First-principles data

MgMoN2 in P6_3/mmc, +4.5% (10-10) biaxial strain, out-of-plane dimension fixed
functional: r2SCAN meta-GGA
static relative permittivity: 18.2

AgAs3Ge2 in Cc
functional: r2SCAN+D3(BJ)-ATM+SOC
remark: doubtful: it includes the strain energy of another functional's geometry
formation enthalpy: 0.03 eV atom⁻¹

Bi2Pd6Si in Immm
functional: r2SCAN meta-GGA
Fermi-level density of states g(E_F) in the presence of SOC: 0.34 per eV per atom

AcK3La2Te6 in C2/m
functional: r2SCAN+rVV10
electron density-of-states effective mass: 1.3 m_e
effective density of states for electrons at T = 300 K: 3.9e+19 cm⁻³
CB1–CB2 separation: 0.22 eV
m_h: 0.88 m_e
hole DOS mass m_dh: 1.5 m_e
effective valence band density of states (300 K): 4.5e+19 cm⁻³

As4C6Hf9 in P-3m1
functional: r2SCAN meta-GGA
magnetic moment: 0.00 μB per atom

B2CaHfO6 in R-3
functional: r2SCAN meta-GGA
O c-axis RMS displacement at 298 K: 0.098 Å
rms vibrational amplitude of oxygen in a direction perpendicular to c at 298 K: 0.079 Å

RuRh5Pd2 in I4/mmm, neutral Pd-on-Rh antisite (next to 4 Pd, 6 Rh and 2 Ru), 32-atom cell, from the pure elements
functional: HSE06 hybrid DFT
remark: doubtful: it includes the strain energy of another functional's geometry
formation enthalpy: 0.03 eV

In3Sn2Sr2 in C2/m
functional: r2SCAN meta-GGA
closest Sn–Sn contact distance: 2.87 Å
closest In–Sn contact distance: 3.08 Å
closest Sr–Sn contact distance: 3.31 Å

SnZr3 in Pm-3m
functional: OFR2
cell volume per atom: 21.8 A^3/atom
expt.: SnZr3 (Pm-3n): volume = 22.31 Å³/atom (diffraction)

BaGe2LaZn2 in P-3m1
functional: rMS-RPBEl
density of states N(E) averaged over approximately E_F ± 0.2 eV: 0.551 states/eV per atom

KNaZrSe3 in C2/c
functional: HSE06 hybrid DFT
calculated band gap: 2.19 eV

Cu3EuO8Pb2Sr2 in P4/mmm
functional: r2SCAN+U
energy above the convex hull: 6 meV atom⁻¹
theoretical density: 7.59 g/cm3
formation energy per atom including spin-orbit coupling: -1.855 eV atom⁻¹

CrNbO5 in P4/n
functional: r2SCAN+U+rVV10
largest atomic magnetic moment: 0.85 μB
saturation magnetization: 0.13 T
spin polarization ratio at the Fermi energy (absolute value): 100 %
energetic preference for ferromagnetism over the lowest-lying alternative ordering: 11 meV per magnetic atom

YRuPd2B in P4/mmm
functional: r2SCAN meta-GGA
n(Y 4d) per atom summed over filled states: 1.8
barycentre of the filled part of the Y 4d band referenced to the Fermi energy: -2.94 eV
n(Ru 4d) per atom summed over filled states: 7.5
barycentre of the filled part of the Ru 4d band referenced to the Fermi energy: -2.13 eV
n(Pd 4d) per atom summed over filled states: 9.2
barycentre of the filled part of the Pd 4d band referenced to the Fermi energy: -3.80 eV

Mg2MoO6Ta in R3
functional: r2SCAN+U
lattice vibrational free energy at 50 K: 70 meV atom⁻¹
lattice vibrational free energy at 100 K: 69 meV atom⁻¹
lattice vibrational free energy at 200 K: 62 meV atom⁻¹
lattice vibrational free energy at 298 K: 48 meV atom⁻¹
lattice vibrational free energy at 600 K: -31 meV atom⁻¹
lattice vibrational free energy at 1000 K: -190 meV atom⁻¹

CaSi3Zn in I4mm
functional: DFT-LDA
density of states N(E) averaged over approximately E_F ± 0.2 eV: 0.294 states/eV per atom

Sr3Al2N4 in Pnna, electrons
functional: r2SCAN with spin–orbit coupling
(PF/τ)_max (300 K): 2.5 ×10¹⁰ W/(m K² s)
(PF/τ)_max (600 K): 6.6 ×10¹⁰ W/(m K² s)
(PF/τ)_max (900 K): 11 ×10¹⁰ W/(m K² s)

Ge3InSr4 in Pmm2
functional: r2SCAN meta-GGA
mean Bader basin volume V_Bader of Sr: 22.1 Å^3
mean Bader basin volume V_Bader of In: 41.5 Å^3
mean Bader basin volume V_Bader of Ge: 38.5 Å^3

Li2HfCl6 (lithium hexachlorohafnate), S substitutional on Cl in a sheet, 1 out of 24
functional: r2SCAN+D3(BJ)
net magnetic moment of the simulation cell (spin only): 1 μB
largest on-site spin moment: 0.662 μB

ordered Mg0.5Zn0.5O in I-42d, +1.5% (001) biaxial strain, out-of-plane dimension fixed
functional: DFT (PBEsol)
lowest ω_opt(Γ) (< 0 if imaginary): 149.9 cm-1
orientationally averaged electronic relative permittivity ε_r,∞: 3.809
isotropically averaged refractive index n(λ → ∞): 1.952

Fe4Zn in I4/m
functional: r2SCAN meta-GGA
reflectivity at 450 nm: 51 %
reflectivity at 550 nm: 53 %
reflectivity at 633 nm: 56 %
reflectivity at 650 nm: 57 %

RbOH·H2O in Cmc2_1, missing Rb atom
functional: r2SCAN with HSE06 band edges
remark: further charges may be stable
acceptor ionization energy (0/1−): 2.32 eV
(0/1−) defect level below the bottom of the conduction band: 3.81 eV

Au7Ca3Si4 in C2/m
functional: r2SCAN meta-GGA
reflectivity at 450 nm: 54 %
reflectivity at 550 nm: 52 %
reflectivity at 633 nm: 51 %
reflectivity at 650 nm: 50 %

GaNTi2 in P6_3/mmc
functional: isotropic Eliashberg theory in PBEsol
T_c (isotropic Migdal–Eliashberg): 0.0 K

CaSi on Si(111), with segregated S
functional: r2SCAN with HSE06 band edges
remark: this method failed its lab check
barrier height Φ_Bn: 0.72 eV
barrier height Φ_Bp: 0.40 eV

CaCd5Cl12 in C2/m
functional: r2SCAN+rVV10 shifted to the HSE06 gap
long-wavelength limit of the optical refractive index n_∞: 1.82
optical permittivity ε_opt: 3.30
real refractive index (589 nm): 1.85
long-wavelength Δn: 0.040
589 nm birefringence: 0.042
Abbe number: 38

Dy3Na4S8Sm in R-3m
functional: r2SCAN meta-GGA
m_e* (∥ ab): 0.53 m_e
m_e*[001]: 0.76 m_e

CaO5SiV in C2/c
functional: r2SCAN+U
mean V spin moment together with the spin it induces in its surroundings: 1 μB

AsHgP in R3m
functional: r2SCAN+rVV10 and r2SCAN
strongest infrared line wavenumber: 339 cm-1
maximum IR mode intensity: 24.8 km/mol
total IR intensity: 25.8 km/mol
wavenumber of the highest-lying longitudinal polar phonon: 427 cm-1

a-GePTeS (atomic ratio Ge:P:Te:S = 13:10:37:40)
functional: r2SCAN+rVV10
remark: a learned potential made the glass; the alloy has partly unmixed
harmonic phonon specific heat at 500 K: 0.332 kJ/(kg K)
harmonic phonon specific heat at 600 K: 0.335 kJ/(kg K)

Cu5GaZr6 in Immm
functional: r2SCAN meta-GGA
n(Zr 4d) per atom summed over filled states: 3.2
barycentre of the filled part of the Zr 4d band referenced to the Fermi energy: -2.02 eV
n(Cu 3d) per atom summed over filled states: 9.6
barycentre of the filled part of the Cu 3d band referenced to the Fermi energy: -3.35 eV
n(Ga 4s) per atom summed over filled states: 1.2
barycentre of the filled part of the Ga 4s band referenced to the Fermi energy: -6.86 eV

Zr(SeO3)2 (zirconium selenite) in P-3m1
functional: r2SCAN+rVV10
calculated minimum direct energy gap: 4.59 eV